formula  space group  case  method  volume per atom [A^3/atom]  lab value
Pb2CoWO6  C2/m, no. 12  -  r2SCAN+U  12.8  -
LiPO3  R-3c, no. 167  -  SevenNet-l3i5+D3(BJ) (machine-learned potential)  10.5  LiPO3 (P21/c): volume = 11.91 Å³/atom (diffraction)
LuIn3  Pm-3m, no. 221  -  PET-OMat-S (machine-learned potential)  24.7  volume = 23.59 Å³/atom (diffraction)
BiSBr  Pnma, no. 62  -  r2SCAN  28.8  volume = 26.00 Å³/atom (diffraction)
MgC2O4  P21/c  -  HSE06  10.4  -
La2Ag4ZnPb  R-3m, no. 166  -  PET-OMAD-S (machine-learned potential)  22.6  -
MoWC2  Pmc21  2 + 2 superlattice  PBEsol  10.2  -
KLaS2  R-3m  -  r2SCAN  29.2  volume = 28.79 Å³/atom (300 K, diffraction)
Y3AuAl5  P-62m  -  r2SCAN  20.9  -
CoMoN2  P6_3/mmc, no. 194  treated as non-magnetic  r2SCAN  9.0  -
BaSrAlRuO6  F-43m, no. 216  -  r2SCAN  11.9  -
ordered Ba0.5Sr0.5Te  P4/mmm, no. 123  -  LDA  37.9  -